Calculated properties

formula & space group & system & functional & result & expt. \\
\hline
ZnMnTeO6 & P-31c & - & r2SCAN+U & entropy of lattice vibrations at 50 K 8.1 J/(mol K); entropy of lattice vibrations at 100 K 33.3 J/(mol K); entropy of lattice vibrations at 200 K 92.7 J/(mol K); entropy of lattice vibrations at 298 K 148.5 J/(mol K); entropy of lattice vibrations at 600 K 278.1 J/(mol K); entropy of lattice vibrations at 1000 K 386.1 J/(mol K) & - \\
La2Co3Ge5 & Ibam & - & r2SCAN & energy above the hull (EAH) 20 meV per atom; cohesive energy per atom 4.68 eV per atom; total DOS at the Fermi energy 0.55 per eV per atom; Sommerfeld constant without mass enhancement 13.0 mJ/(mol K²); density 7.75 g/cm^3 & - \\
Ti9In3O2 & C2 & - & r2SCAN & energy above the hull (EAH) 37 meV per atom; cohesive energy per atom 4.90 eV per atom; total DOS at the Fermi energy 0.51 per eV per atom; Sommerfeld constant without mass enhancement 16.8 mJ/(mol K²); density 6.10 g/cm^3 & - \\
CuZr2N3 & R-3m & - & PET-MAD, harmonic, at constant volume, on a structure that the potential relaxed and DFT didn't & constant-volume heat capacity CV at 298 K (MLIP, harmonic approximation) 114.6 J/(mol K) & - \\
MoFe3 & P4/mmm & - & r2SCAN & energy above the hull (EAH) 99 meV per atom; cohesive energy per atom 4.81 eV per atom; total DOS at the Fermi energy 0.56 per eV per atom; Sommerfeld constant without mass enhancement 5.32 mJ/(mol K²); density 8.68 g/cm^3 & - \\
NbP & Cmcm & - & PBEsol+DMFT & electronic specific heat coefficient 2.580 mJ/(mol K²) & NbP (I41md): Sommerfeld coefficient 0.15 mJ/(mol K²) (below 10 K, from the heat capacity, on a single crystal) \\
Li4Sr3Sb4 & Immm & - & r2SCAN+rVV10 & energy above the hull (EAH) 0.0 meV per atom; cohesive energy per atom 3.18 eV per atom; total DOS at the Fermi energy 0.10 per eV per atom; Sommerfeld constant without mass enhancement 2.5 mJ/(mol K²); density 4.55 g/cm^3; formation enthalpy with spin-orbit coupling -1.041 eV per atom & density 4.52 g/cm³ (single crystal, measured density) \\
Ta2NbP3 & R32 & (10-10) surface, 6.6 Å film & PBEsol+DMFT & electronic specific heat coefficient 3.894 mJ/(mol K²) & - \\